Compound & Symmetry & Case & measured & Method & Remark & Result \\
\hline
c-BAs & - & under an applied pressure of 16 GPa & BAs (F-43m) at ambient pressure: volume 13.63 Å³/atom (diffraction) & DFT (PBEsol) & - & volume per atom 12.3 Å³ per atom \\
PmNbO$_4$ & C2/c & - & - & HSE06 hybrid DFT & 4f levels left out & computed electronic band gap 5.26 eV \\